{"formula": "HfMoTiC3", "sg": "No. 156", "xc": "PBEsol", "remark": "without LO-TO splitting", "maximum zone-center phonon frequency (no LO-TO splitting) [cm^-1]": 700}
{"formula": "scheelite-type VScO4", "sg": "No. 88", "case": "(001)-plane biaxial strain: +1.5%, cell clamped out of plane", "xc": "r2SCAN", "remark": "without LO-TO splitting", "maximum zone-center phonon frequency (no LO-TO splitting) [cm^-1]": 818, "observed": "unstrained VScO4 (I41/a): highest zone-centre phonon 826.1 cm⁻¹ (powder, Raman)"}